We ran PET-MAD-S 1.6 (machine-learned potential) on Lu₂InN₃ [P3̄m1, No. 164] and found that its compression modulus is 175 GPa.
We ran DFT (PBEsol) on a freestanding sheet of H₂MnO₂ (biaxially strained in plane by -1%) and found that its valence band maximum below the vacuum level is 1.7 eV.
When interstitial H in Ca3Pd2 [R-3] is calculated with r2SCAN meta-GGA, the binding energy of an extra hydrogen atom to the host lattice is 0.67 eV, the change in cell volume induced by one extra hydrogen atom is -7.8 Å^3 and the change in total magnetization of the cell upon insertion of one H atom is 0.00 μB.
When CaCo₂O₄ [P6̄, No. 174] is calculated with r2SCAN+U, the ρ_calc is 5.59 g cm⁻³.
When TaO2I [Cmcm] is calculated with vdW-DF-cx, the net magnetic moment μ is 0.0 μB per atom.
When BiTeI [P3m1] (gap: HSE06, wavelength: 589, thickness: 500) is calculated with PBE with spin-orbit coupling, by independent particles and with the shift to HSE06's gap, where absorption reaches 1 per μm, the optical absorption edge (taken at α = 1 μm⁻¹, SOC included) is 0.69 eV.
When NH3Br [R3m] is calculated with r2SCAN+D4, the calculated E_g (direct) is 2.87 eV.
When ZrTiO4 [Pmma] (-1.5% biaxial strain in the (001) plane) is calculated with DFT (PBEsol), the average ε_∞ is 5.488 and the directionally averaged long-wavelength refractive index is 2.343. Experimentally, ZrTiO4 (Pbcn) has a refractive index of 2.2 (film, at 500 nm).
We ran DFT (PBEsol) on Na [Im3̄m, No. 229] (at a pressure of 4 GPa) and found that its λ_ep is 0.090 and its electronic mean free path ℓ at 300 K is 83.31 nm. Experimentally, Na (Im-3m) at ambient pressure has an electron–phonon coupling constant of 0.16 (recommended thermodynamic lambda).
When SrCuScTe₃ [Cmcm, No. 63] is calculated with r2SCAN+rVV10, the m*_DOS,e is 0.76 mₑ, the smallest principal value of the conduction-band effective mass tensor is 0.34 mₑ, the m*_e along the heaviest axis is 1.30 mₑ, the splitting between the lowest and next conduction bands at the conduction band minimum is 0.36 eV, the hole density-of-states effective mass is 0.47 mₑ and the minimum eigenvalue of the hole effective-mass tensor is 0.19 mₑ.
When LuAg4In [F-43m] is calculated with r2SCAN meta-GGA, the enthalpy of formation is -0.2 eV atom⁻¹.
We ran the Bethe-Salpeter equation (on r2SCAN's bands, from HSE06's gap) on w-AlN (gap: HSE06) and found that its first bright exciton energy (based on the HSE06 gap) is 5.38 eV.
We ran r2SCAN, of the electrons alone, at long wavelengths on MgBe₂Cl₆ [C2/m, No. 12] and found that its refractive index anisotropy (Δn) is 0.028 and its refractive index n is 1.676.
We ran DFT (PBEsol) on Mg6SiSn2 [Immm] (remark: doubtful) and found that its arithmetic mean of the Voigt and Reuss shear moduli is 31.70 GPa, its modulus of elasticity (Hill average) is 77.78 GPa, its VRH Poisson's ratio is 0.227, its longitudinal sound velocity v_l (polycrystalline) is 5.326 km/s, its polycrystalline shear wave velocity is 3.165 km/s and its Θ_D (elastic) is 361.8 K.
We ran r2SCAN meta-GGA on LiAlO2 [P63mc] and found that its enthalpy of formation is -3.0 eV atom⁻¹. As measured, LiAlO2 (P41212) has a formation enthalpy of -1188 kJ/mol (298.15 K, isoperibol solution calorimetry).
We ran r2SCAN meta-GGA on Li₂TiMoSi₄ [P4/mmm, No. 123] and found that its net magnetic moment μ is 0.0 μB per atom.